We ran PBEsol on t-hafnium oxide and found that its mean high-frequency relative permittivity is 5.133 and its long-wavelength index of refraction (isotropic average) is 2.266. In experiments on HfO2 (phase not stated), the electronic permittivity is 4 (refractive index squared) and the refractive index is 2.08 (at 480 nm).
We ran PBEsol on a free-standing 2D crystal of WMoO6 (remark: doubtful) and found that its VBM depth below vacuum is 8.21 eV.
When Ba2SrSi6 [P-3m1] is calculated with PBE, the E_form is -0.36 eV/atom.
We ran PBEsol on MgCNi3 [Pm-3m] (+2% biaxial strain in the (001) plane) and found that its lowest optical phonon frequency at Γ (imaginary shown as negative) is 123.4 1/cm.
We ran r2SCAN on NiPtS2 [Pmna] and found that its magnetic moment per atom is 0.00 μB/atom.
We ran r2SCAN on the (001) surface of SrMgPd2Ag [Pmmn] and found that its work function φ is 2.13 eV.
We ran DD-r2SCANH with spin-orbit coupling on P-gold(I) bromide and found that its calculated bandgap is 2.98 eV.
We ran r2SCAN on BP, doped with 10^18.54 cm⁻³ Si, grown at 1100 °C with anion share 1 and 10^−1 bar of hydrogen, annealed at 700 °C (remark: an upper limit) and found that its common logarithm of the number of holes per cubic centimeter is 0.0000.
When Al2SeS [P-6m2] (+2.25% biaxial strain in the (0001) plane) is calculated with GW (G0W0 from PBE), the calculated bandgap is 2.08 eV.
We ran PBEsol on SnSi4Ge5 [I-4] (-1% uniaxial strain along [100]) and found that its calculated direct band gap is 1.076 eV.
We ran r2SCAN on Tl2BaSe2 [P-3m1] and found that its magnetic moment per atom is 0.00 μB/atom.
When a free-standing 2D crystal of MgZnBr4 [C2/m] (1 layer) is calculated with PBE+D3(BJ), the VBM depth below vacuum is 7.12 eV.
When CaInTe2 [I4_1/amd] is calculated with r2SCAN+rVV10, the ρ is 5.44 g/cm³, the energy above the convex hull of competing phases is 79 meV per atom, the atomization energy per atom is 3.57 eV/atom and the density of states at the Fermi energy is 0.23 per eV per atom.
We ran PBE on Zr substituting for Ti in Hf3TiN4 [Pm-3m] (1 in 4) (remark: doubtful: it includes the strain energy of another functional's geometry) and found that its substitution energy is -0.11 eV.
We ran r2SCAN on Fe2RhSi [R-3m] and found that its average volume per atom is 12.0 Å^3/atom.
We ran r2SCAN+rVV10 on RbSbCl2F2 [P2/c] and found that its calculated bandgap is 3.90 eV.
We ran r2SCAN+rVV10 on In3SCl [R3c] and found that its average volume per atom is 30.2 Å^3/atom.
When NaB3CN2 [Pm] (no spin) is calculated with r2SCAN, the ρ is 1.99 g/cm³ and the atomization energy per atom is 6.11 eV/atom.
We ran HSE06 on Cs2C7N10 [P1] and found that its calculated minimum direct band gap is 3.35 eV.
We ran r2SCAN on Cs2AlClF4 [I4/mcm] and found that its average volume per atom is 29.6 Å^3/atom.
When lithium manganese(III) oxide [Cm] is calculated with r2SCAN+U+rVV10, the E_form is -2.14 eV/atom. When LiMnO2 (Pmmn) is measured, the formation enthalpy is -839.4 kJ/mol (powder, 300 K).
When lanthanum lutetium oxide [P3m1] is calculated with PBEsol, the static dielectric constant is 21.2. Experiment gives LaLuO3 (perovskite, Pnma) a static permittivity of 22 (single crystal).
We ran LDA on the (100) PdNiSi2 surface [Pmn2_1] (6.8 Å film) and found that its work function φ is 4.74 eV.
When ZrSiC2 [R3m] is calculated with PET-OMat-S (machine-learned potential) (remark: without LO-TO splitting), the top zone-centre optical mode is 749 1/cm.
We ran PBEsol on ThRuBi [F-43m] and found that its lowest principal resistivity ρ_min at room temperature (phonon scattering only) is 135.21 uOhm cm, its maximum-to-minimum directional resistivity ratio is 1.00, its phonon contribution to the electrical resistivity at 77 K (Ziman formula) is 28.91 uOhm cm, its relative temperature coefficient of the electron-phonon resistivity, d(ln ρ)/dT, at room temperature is 0.34 % per K, its Drude scattering time τ at room temperature is 2.4 fs and its unscreened plasma energy ħω_p calculated with the PBEsol functional is 3.89 eV.
We ran r2SCAN on Hf3Zr3RuIn2 [P-62m] and found that its E_form is -0.35 eV/atom.
When a free-standing 2D crystal of Hf2S3Se [Cm] (2 layers) is calculated with rVV10, the cleavage energy Ecl is 0.39 J/m².
When zinc-blende indium phosphide is calculated with PBEsol, the lattice constant a is 5.878 Å, the ρ is 4.768 g/cm³ and the average nearest-neighbor distance is 2.545 Å. When it is measured, a = 5.87 Å (300 K) and the density is 4.81 g/cm³.
We ran rev-vdW-DF2 on BeSnF4 [P4/n] and found that its ρ is 4.27 g/cm³.
We ran r2SCAN+rVV10 on Zr2SbN [P63/mmc] and found that its E_form is -1.30 eV/atom.
We ran r2SCAN on LiVO2 [P6_3/mmc] and found that its average volume per atom is 8.1 Å^3/atom.
When ZrHfC2 [R-3m] is calculated with PBEsol, the average volume per atom is 12.5 Å^3/atom.